Simulation summary

Ca2Pd5Zn2In in P4/mbm; r2SCAN meta-GGA; L* (CIELAB colour) 78; CIE a* 8; CIELAB b* -1; C* (CIELAB color) 8
monoclinic Al2CuO14P4 in P2_1/c; r2SCAN meta-GGA; bulk modulus K 79 GPa
monoclinic AcCuS5U in C2/c; r2SCAN+rVV10; E_form -1.45 eV/atom
rhombohedral AlN8ScY6 in R-3m, neutral Y monovacancy (site 2 of 3), periodic cell with 48 atoms; r2SCAN+D3(BJ) (remark: doubtful: the moment doesn't fit the electron count, so bands are partly filled on this k-mesh); total magnetic moment per cell 2.373 μB; largest atomic spin magnetic moment 0.310 μB
LiAc4AgO8 in Cmmm; r2SCAN meta-GGA; distance to the convex hull 0.0 meV atom⁻¹; cohesive energy of the solid 5.83 eV/atom; ρ_calc 8.42 g/cm^3; formation energy E_f calculated with spin–orbit coupling (SOC) -2.879 eV/atom
hexagonal N3Sc4Zn in P6_3/mmc; r2SCAN meta-GGA; reflectance at a wavelength of 450 nm 26 %; reflectance at a wavelength of 550 nm 22 %; reflectance at a wavelength of 633 nm 25 %; reflectance at a wavelength of 650 nm 33 %
monoclinic AgBiGe2O6 in C2/c; r2SCAN meta-GGA; electron effective mass m* 1.10 mₑ
orthorhombic NbPdPt6 in Fmmm; r2SCAN meta-GGA; ħω_p (intraband, unscreened) 3.98 eV; unscreened plasma energy (minimum over polarisation directions) 3.22 eV; plasmonic FOM (−Re ε/Im ε) at 633 nm 0.32; opaque-surface solar absorptance α_sol 30 %; T_lum (film thickness 10 nm) 14 %; bandwidth of hyperbolic dispersion 0.00 eV
orthorhombic Cu3LaO7Sr2 in Pmmm; r2SCAN meta-GGA; magnetization M 0.00 μB/atom
rhombohedral Co2F9FrRa2 in R3m; r2SCAN+U shifted to the HSE06 gap; long-wavelength refractive index 1.61; optical permittivity ε_opt 2.59; refractive index at 589 nm 1.62; optical birefringence (λ → ∞) 0.009; optical anisotropy Δn (589 nm) 0.009; Abbe's number 79
monoclinic BaCrO8P2 in C2/m; r2SCAN meta-GGA; magnetization M 0.00 μB/atom
triclinic In2O16Rb2Te6 in P-1; r2SCAN meta-GGA; average volume per atom 17.8 Å³/atom; vs experiment: volume 17.27 Å³/atom (298 K, diffraction)
P63/mmc GaS(0001) on P-3m1 SrZn2P2(0001); r2SCAN+rVV10; work of separation W_sep 0.29 J/m²; shortest nearest-neighbour distance across the interface 2.97 Å; interfacial dipole -0.43 eV
tetragonal AsGe3Pd4Sr2 in P-4m2; r2SCAN meta-GGA; minimum palladium–germanium bond distance d_min 2.53 Å; minimum palladium–arsenic bond distance d_min 2.57 Å; minimum strontium–germanium bond distance d_min 3.31 Å
rhombohedral Ir3Nb in R-3m; PET-OMAD-S (machine-learned potential); polycrystalline Poisson's ratio ν (Hill average) 0.240; aggregate compressional wave velocity VP 5.428 km/s; isotropic aggregate VS 3.174 km/s; θD from the mean sound velocity 428.4 K
Ni3In in Pm-3m, +1.8% shear strain between [110] and [001]; PBEsol+DMFT; largest long-lived d-shell local moment in the paramagnetic state 0.200 μB; largest unscreened (instantaneous) d-shell local moment 1.000 μB; mass enhancement factor 1.896
orthorhombic BaCuO6Se2 in Pmn2_1; r2SCAN meta-GGA; magnetization M 0.10 μB/atom
monoclinic Cl6NaTi2 in C2/m; r2SCAN+U; linear pressure coefficient of Eg 31.2 meV/GPa; calculated V(dE_g/dV) -0.75 eV; calculated rate of change of the minimum vertical gap with the natural logarithm of volume -0.82 eV; d ln M/d ln V 0.03; modulus of hydrostatic compression 24.0 GPa
ZrNbGa6 in P4/mmm; r2SCAN meta-GGA; imaginary dielectric function ε2 (interband only) at 3 eV 32; imaginary dielectric function ε2 (interband only) at 5 eV 14
(110) tetragonal CuORb surface in I4/mmm, terminated by 2 Rb, with CuO2 beneath, from the bulk band edges; r2SCAN meta-GGA; E_vac − E_CBM 0.96 eV
cubic FeNi7 in Fm-3m; r2SCAN meta-GGA; ħω_p (intraband, unscreened) 6.64 eV; plasmonic FOM (−Re ε/Im ε) at 633 nm 0.55; opaque-surface solar absorptance α_sol 29 %; T_lum (film thickness 10 nm) 18 %; average interband ε₂ between 800 and 2500 nm 35
monoclinic O9Se2V2 in P2_1/c, F atom occupying an O lattice site, Wyckoff site 4e at 0.06, 0.54, 0.84, growth conditions giving the lowest defect formation energy; r2SCAN+rVV10 with HSE06 band edges (remark: further charges may be stable); formation energy (charge +1, Fermi level at VBM) -1.79 eV; formation energy (charge 0, Fermi level at VBM) 0.81 eV
CuAu-ordered copper aluminium diselenide; HSE06 hybrid DFT; optical permittivity ε_opt 5.84; refraction index 2.42; Δn 0.249; optical reflectivity at photon energies below Eg 0.172; optical polarizability 12.5 Å³ per formula unit; vs experiment: CuAlSe2 (chalcopyrite, I-42d): electronic permittivity 6.3 (from refractive index squared), refractive index 2.6
MgV2O6 in P21; HSE06 hybrid DFT; calculated minimum vertical gap between the valence and conduction bands 2.77 eV; calculated E_gap with SO coupling 2.77 eV
orthorhombic GaIn3Pd6Tl2 in Cmmm; r2SCAN meta-GGA; E_form -0.40 eV/atom
monoclinic BrCdO4Tc in C2/m; HSE06 hybrid DFT; calculated minimum vertical gap between the valence and conduction bands 2.86 eV; calculated E_gap with SO coupling 2.82 eV
orthorhombic ClH4Na5 in Immm; DFT (PBEsol); E_form -0.51 eV/atom
monoclinic AlAsIn3P3 in Cm; r2SCAN meta-GGA; direction-averaged hole mass mh (harmonic mean) 0.215 mₑ
Ag6Si2O7 in P2/c, +3% uniaxial strain along [010]; r2SCAN0; calculated band gap 2.43 eV
orthorhombic Ni5Pt2Sb in Fmmm; r2SCAN meta-GGA; Ni-3d N(EF) per eV per Ni atom 1.38; Pt-5d N(EF) per eV per Pt atom 0.79; Sb-5s N(EF) per eV per Sb atom 0.072; Sb-5p N(EF) per eV per Sb atom 0.23
monoclinic barium iodate in C2/c; r2SCAN meta-GGA; Ba a-axis RMS displacement at 298 K 0.110 Å; u_rms(Ba) along b at 298 K 0.121 Å; rms thermal displacement of Ba atoms parallel to c at 298 K 0.107 Å; I a-axis RMS displacement at 298 K 0.104 Å; u_rms(I) along b at 298 K 0.125 Å; rms thermal displacement of I atoms parallel to c at 298 K 0.108 Å
orthorhombic Ag4MgSn in Cmmm; r2SCAN meta-GGA; imaginary dielectric function ε2 (interband only) at 3 eV 9.7; imaginary dielectric function ε2 (interband only) at 5 eV 3.2